DFT results

rhombohedral aluminum fluoride, neutral vacant fluorine site (Va_{F}), 32-atom supercell, F-rich conditions by LDA (remark: doubtful: it includes the strain energy of another functional's geometry) -> E_f 7.37 eV
CaMg₂Sb₂ (P3̄m1) by PET-MAD-S 1.6 (machine-learned potential) -> ΔEf -0.90 eV atom⁻¹
TiAgAl₂ (P6̄m2) by EAM (force field) (remark: doubtful: it relaxed to a cell whose proportions differ from the given one's by over 8%) -> lowest ω_opt(Γ) (< 0 if imaginary) 45.47 1/cm
TaNb (P4/nmm) by PBEsol -> DOS near EF (about ±0.2 eV) 1.333 states/eV per atom, Fermi velocity averaged over the Fermi surface 5.229 10⁵ m/s, G_Hill 51.94 GPa, VRH Young's modulus 143.2 GPa, elastic stiffness constant C11 279.1 GPa, elastic stiffness constant C12 157.3 GPa
NbSiSb (P4/nmm) by r2SCAN -> mass density 7.35 g/cm^3, formation energy ΔEcp relative to the most competing phases -28 meV atom⁻¹, E_coh 5.01 eV atom⁻¹, Fermi-level density of states 0.16 per eV per atom
Fe₂BeSi₂ (P4/mmm) by r2SCAN+rVV10 -> magnetic moment per atom 0.00 Bohr magnetons per atom
ZrNbCN (I4₁md) by PET-OMat-S (machine-learned potential) -> bulk elastic modulus 256 GPa
Ba₃Mg₂(CO₃)₄(C₂O₄) (P1̄) by PBE0 -> ΔEf -2.14 eV atom⁻¹
rock-salt CaS (Fm-3m), +6.75% shear strain between [110] and [001] by PBE+D2 -> calculated lowest direct bandgap 2.961 eV [measured: unstrained CaS (Fm-3m): smallest direct gap = 5.34 eV]
Ag₂NiVS₄ (P4̄2c) by r2SCAN -> mass density 4.01 g/cm^3, formation energy ΔEcp relative to the most competing phases 39 meV atom⁻¹, E_coh 3.90 eV atom⁻¹
GdRh6InB2 (Fm-3m) by r2SCAN -> maximum magnetic moment on an individual atom 7.05 μ_B, net magnetization 0.48 T, absolute value of the spin polarization at EF 5 %, min(E_non-FM) − EFM 16 meV per magnetic atom
lonsdaleite silicon, +1% uniaxial strain parallel to [112̄0] by r2SCAN -> energy difference ΔE with respect to the unstrained lattice 1.127 meV atom⁻¹, uniaxial normal stress (compression negative) 1.796 GPa